First-principles data

compound  space group  measured  theory  result
Co<sub>2</sub>O<sub>14</sub>P<sub>4</sub>Si  #15  -  DFT-HSE06  theoretical smallest valence-to-conduction band separation at the same k-point 4.92 eV
α-O<sub>7</sub>V<sub>2</sub>Zn<sub>2</sub>  #15  -  DFT-r2SCAN  theoretical smallest valence-to-conduction band separation at the same k-point 2.90 eV
Tl2Ce2USe6  C2/m  -  DFT-HSE06  theoretical smallest valence-to-conduction band separation at the same k-point 2.30 eV
AgO<sub>8</sub>W<sub>2</sub>Y  #13  -  DFT-HSE06  theoretical smallest valence-to-conduction band separation at the same k-point 3.50 eV; theoretical band gap in the presence of spin-orbit coupling 3.25 eV; theoretical direct gap E<sub>g</sub>,dir with spin-orbit coupling included 3.44 eV
Li3Sc2PuS6  C2/m  -  DFT-HSE06  theoretical smallest valence-to-conduction band separation at the same k-point 2.28 eV
MgFe2NbO6  P1  -  DFT-HSE06  theoretical smallest valence-to-conduction band separation at the same k-point 2.86 eV
Bi6WO12  R-3  -  DFT-HSE06  theoretical smallest valence-to-conduction band separation at the same k-point 3.61 eV; theoretical band gap in the presence of spin-orbit coupling 2.76 eV
Ga<sub>2</sub>Se<sub>4</sub>Sr  #66  -  DFT-HSE06  theoretical smallest valence-to-conduction band separation at the same k-point 2.88 eV; theoretical band gap in the presence of spin-orbit coupling 2.74 eV
Cs2KAlSb2  Ibam  -  DFT-HSE06  theoretical smallest valence-to-conduction band separation at the same k-point 1.72 eV; theoretical band gap in the presence of spin-orbit coupling 1.63 eV; theoretical direct gap E<sub>g</sub>,dir with spin-orbit coupling included 1.72 eV
MgMoO<sub>4</sub>  #2  MgMoO4 (C2/m): optical gap = 4.97 eV (the energy at which the edge's Urbach tails converge, from 100 to 500 K, by optical absorption, on a single crystal)  DFT-HSE06  theoretical smallest valence-to-conduction band separation at the same k-point 4.04 eV
Be<sub>2</sub>HfO<sub>4</sub>  #21  -  DFT-HSE06  theoretical smallest valence-to-conduction band separation at the same k-point 4.52 eV; theoretical band gap in the presence of spin-orbit coupling 3.98 eV
N<sub>7</sub>NaP<sub>4</sub>  #31  -  DFT-HSE06  theoretical smallest valence-to-conduction band separation at the same k-point 5.89 eV; theoretical band gap in the presence of spin-orbit coupling 5.80 eV
BaCrF<sub>6</sub>  #12  -  GW (G₀W₀@r2SCAN)  theoretical smallest valence-to-conduction band separation at the same k-point 3.44 eV; theoretical band gap in the presence of spin-orbit coupling 3.43 eV; absolute energy difference between the majority- and minority-spin VBMs 2.05 eV; magnitude of the conduction-band-edge exchange splitting 1.36 eV; QP weight at the VBM 0.71; Z<sub>CBM</sub> 0.71
Cl<sub>3</sub>CsInTl  #12  -  r2SCAN+rVV10  theoretical smallest valence-to-conduction band separation at the same k-point 2.01 eV; theoretical band gap in the presence of spin-orbit coupling 1.68 eV
CdHgMg<sub>2</sub>S<sub>4</sub>  #121  -  DFT-HSE06  theoretical smallest valence-to-conduction band separation at the same k-point 2.59 eV; density 4.21 g cm⁻³; signed distance to the hull of all other phases (positive above) 14 meV per atom
CdCsO<sub>3</sub>Sc  #63  -  DFT-HSE06  theoretical smallest valence-to-conduction band separation at the same k-point 4.11 eV; theoretical band gap in the presence of spin-orbit coupling 3.99 eV